Computed values

- Ge1 O6 Si2 (space group I212121, No. 24): PBE calculated density 2.63 g/cm^3, crystal binding energy relative to isolated atoms 5.89 eV atom⁻¹
- γ-copper(I) chloride: GW (G0W0@PBE) calculated band-gap energy 1.5 eV; vs measured: band gap = 3.4 eV (zincblende)
- delta-Al3Ni2, ε_[0001] = +1%, uniaxial: EAM (force field) E(ε) − E(0) 0.419 meV atom⁻¹, uniaxial tensile stress (negative in compression) 0.835 GPa
- BiOF (space group P4mm): PBE ΔH_f -1.8 eV atom⁻¹
- Mo2CH (space group P4/mmm): PBEsol calculated band-gap energy 0.0 eV
- Al1 Cu1 Ti1 (space group I4mm, No. 107): PBEsol electron-phonon resistivity at 300 K 23 micro-ohm cm
- CrNpS3 (space group Pnma): r²SCAN atomic volume 19 Å³ per atom
- Hf2 O5 Tl2 (space group C2/m, No. 12): HSE06 calculated smallest direct band-gap energy E_g,dir 3.21 eV, calculated density 7.97 g/cm^3
- hexagonal tungsten carbide (space group P-6m2, No. 187), pressurized to 2.5 GPa: r²SCAN electron-phonon resistivity at 300 K 12 micro-ohm cm; vs measured: WC (P-6m2) at ambient pressure: resistivity = 19 μΩ cm
- Cd1 H2 O2 (space group P-3m1, No. 164): r2SCAN+D3(BJ) calculated density 4.987 g/cm^3, average nearest-neighbour interatomic distance 1.236 Å, a 3.512 Å, lattice constant c 4.565 Å, average distance from the Cd site to its 6 nearest neighbors 2.312 Å; vs measured: density = 4.79 g/cm³ (given as specific gravity), a = 3.48, c = 4.67 Å (CdI2 type)
- L12 TiPd3, at the lattice parameters of TiZn3: r²SCAN average band velocity magnitude at E_F 2.726 10⁵ m/s, direction-averaged ω_p 2.703 eV, orientation-averaged ρλ product 30.67 10⁻¹⁶ Ω m²
- B3 beryllium telluride, biaxially strained by +3.6% in the (110) plane: PBEsol E(ε) − E(0) 22.10 meV atom⁻¹, ⟨σ_∥⟩ (tension positive) 4.426 GPa
- Ag1 Ba1 Sb1 (space group P63/mmc, No. 194): r2SCAN+rVV10 calculated density 6.52 g/cm^3, decomposition energy (negative if stable) -107 meV atom⁻¹, crystal binding energy relative to isolated atoms 3.66 eV atom⁻¹
- ordered Sc0.5Al0.5N (space group R-3m, No. 166): AM05 atomic volume 10 Å³ per atom
- strontium metaniobate (space group P-31m, No. 162): HSE06 calculated smallest direct band-gap energy E_g,dir 5.30 eV; vs measured: SrNb2O6 (P21/c): band gap = 4.18 eV (powder, UV-vis diffuse reflectance absorption edge)
- Al4 Ca1 Na1 (space group F-43m, No. 216): r²SCAN net spin moment 0.0 μB/atom